Calculated properties

| Compound | Space group | System | expt. | Theory | Remark | Result |
|---|---|---|---|---|---|---|
| InPdHf | P6̄2c | - | - | r2SCAN meta-GGA | - | λ at the reflectance dip 630 nm; dip reflectivity R_dip 53 % |
| GaY₂C | P6₃/mmc | - | - | r2SCAN meta-GGA | - | ΔEf -0.4 eV atom⁻¹ |
| CeH₂P₂O₆ | P3̄m1 | - | volume = 14.28 Å³/atom (293 K, diffraction) | r2SCAN+rVV10 | - | average volume per atom 13 Å³/atom |
| Eu3Mg5Ge5 | Pnma | - | - | r2SCAN meta-GGA | - | Js 0.83 T; spin polarization at EF 59 % |
| B₃NP₂ | Imm2 | uniaxial strain ε = +1.5% along [010] | - | HSE06 hybrid DFT | - | calculated energy band gap 1.5 eV |
| crystalline Ti₃WN₄ on amorphous Al₂O₃, interfacial oxygen 2 nm⁻² | - | - | - | r2SCAN with HSE06 band edges | a learned potential made the glass; doubtful | hole Schottky barrier 4.343 eV |
| NiCaSrSi | R3m | - | - | r2SCAN+rVV10 | - | absorptive part of the interband relative permittivity at 0.5 eV 66; absorptive part of the interband relative permittivity at 0.75 eV 29; absorptive part of the interband relative permittivity at 1 eV 23; absorptive part of the interband relative permittivity at 1.25 eV 10; absorptive part of the interband relative permittivity at 1.5 eV 12; absorptive part of the interband relative permittivity at 2 eV 6.9 |
| IrAg₂Br₆ | Fm3̄m | - | - | r2SCAN meta-GGA | - | calculated energy band gap 0.0 eV |
| Au₅Cs₇O₂ | Immm | - | - | r2SCAN meta-GGA | - | bulk modulus B0 16 GPa |
| Ti₃O₃N₂ | Cm | - | - | r2SCAN meta-GGA | - | splitting of the top two valence bands 0.05 eV |
| Fe₃Ti₂Sb₂ | R3m | substitutional Bi impurity at the Sb site (13-fold site), site fraction 1/8 | - | PBE0 | - | calculated largest energy gap near the Fermi level 2.387 eV; calculated highest occupied to lowest unoccupied eigenvalue gap 2.387 eV |
| BeGeSb₂ | I4̄2d | - | - | r2SCAN+rVV10 | - | bulk modulus B0 60 GPa |